DFT results

| compound | space group | system | measured | method | remark | result |
|---|---|---|---|---|---|---|
| Zr2WSi2 | P4/mbm | +1.6% biaxial strain in the (001) plane | - | GGA-PBEsol | - | theoretical band gap 0.0 eV |
| Cu₅Na₂Si₄O₁₄ | P1̄, No. 2 | - | - | PBEsol+U | - | strongest infrared line 869 cm-1; strongest infrared line's intensity 2327 km/mol; total infrared intensity 15409 km/mol; highest polar longitudinal frequency 1048 cm-1 |
| Na₂H₂Cl₃F | Pm, No. 6 | - | - | r2SCAN+D3(BJ)-ATM | - | mean electron mass 0.47 electron masses |
| Sn₃Ni₁₂Mn | P4/mmm, No. 123 | - | - | r²SCAN | metallic, and in good metals electrons carry most of the heat | bulk over shear modulus 2.15; longitudinal sound speed 5.61 km/s; transverse sound speed 3.01 km/s; mean sound speed 3.36 km/s; Debye temperature 434 K; minimum lattice thermal conductivity 1.2 W/(m K) |
| Cm₄Zr₃TiO₁₄ | R3̄m, No. 166 | - | - | r²SCAN | - | net moment 0.00 μB per formula unit |
| K₂N₃ | Fdd2, No. 43 | - | - | r2SCAN+rVV10 | - | volume 33 Å³ per atom |
| Hf₂ZrSSe₅ | P3m1, No. 156 | - | - | rVV10 | without LO-TO splitting | top optical phonon 287 cm⁻¹ |
| CrBaP₂O₇ | P1̄, No. 2 | neutral point defect Va_O (site 6 of 7), 44-atom supercell, elemental reference states | - | GGA-PBEsol | - | defect formation energy 4.5 eV |
| CaMgAsO4F | C2/c | at 8 GPa | CaMgAsO4F (C2/c) at ambient pressure: volume 12.11 Å³/atom (diffraction) | HSE | - | volume 11 Å³ per atom |
| C₄H₅N₂O₃P | P2₁/c, No. 14 | - | - | HSE06+D3(BJ) | - | theoretical smallest direct gap 4.219 eV |
| TaZr₂Se₅Te | P1, No. 1 | neutral point defect Va_Ta, 36-atom supercell, elemental reference states | - | rev-vdW-DF2 | doubtful: it includes the strain energy of another functional's geometry | defect formation energy 2.8 eV |
| P63/mmc Ti(10-10) on Cmcm SnSe(010) | - | - | - | r2SCAN+rVV10 with HSE06 band edges | this method failed a lab check: a barrier's change between two metals on one substrate | electron barrier -0.147 eV; hole barrier 0.636 eV |
| CsKSnSeS2 | C2/m | - | - | r2SCAN+rVV10 | - | electrons per atom (filled shells, Sn 5p) 2.0; electrons per atom (filled shells, Se 4p) 4.9; band centre from the valence band top (filled shells, Se 4p) -0.84 eV; electrons per atom (filled shells, S 3p) 4.9; band centre from the valence band top (filled shells, S 3p) -1.60 eV |
| CdLi₂SiS₄ (120) | Pmn2₁, No. 31 | Li-terminated, with S, Cd, a half layer of S and S beneath, from the bulk band edges | - | r²SCAN | - | surface ionization energy 6.1 eV |
| ZrPuAs₂ | R3̄m, No. 166 | - | - | r²SCAN | - | sunlight absorbed by an opaque piece 51 %; daylight through a 10 nm film 35 %; width of hyperbolic range 0.00 eV; mean interband ε2 from 800 to 2500 nm 34 |
| MoCrF₆ | R3̄, No. 148 | - | - | r2SCAN+U | - | energy of formation -2.9 eV per atom |